cesium hexachloroantimonate [R-3] by GGA-PBEsol -> cell volume per atom 30.2 Å^3/atom
Mn11Si9N20 [I-4] by r²SCAN -> cell volume per atom 10.6 Å^3/atom
NaCl-type tin monoselenide, at p = 2 GPa by r²SCAN -> cell volume per atom 26.3 Å^3/atom; vs measured: SnSe (Fm-3m) at ambient pressure: volume 27.27 Å³/atom (diffraction)
CoCuF$_6$ [C2/m] by r2SCAN+U+rVV10 -> cell volume per atom 11.3 Å^3/atom
Fe$_8$PtPdCo$_2$ [C2/m] by GGA-PBEsol -> cell volume per atom 11.9 Å^3/atom
NiAs-type SnPt by MS0 -> cell volume per atom 19.8 Å^3/atom; vs measured: volume 19.91 Å³/atom (diffraction)
InPdSc$_2$ [P4/mmm] by r²SCAN -> cell volume per atom 20.2 Å^3/atom
PZO [Amm2] by HSE -> cell volume per atom 14.6 Å^3/atom; vs measured: volume 14.36 Å³/atom (diffraction)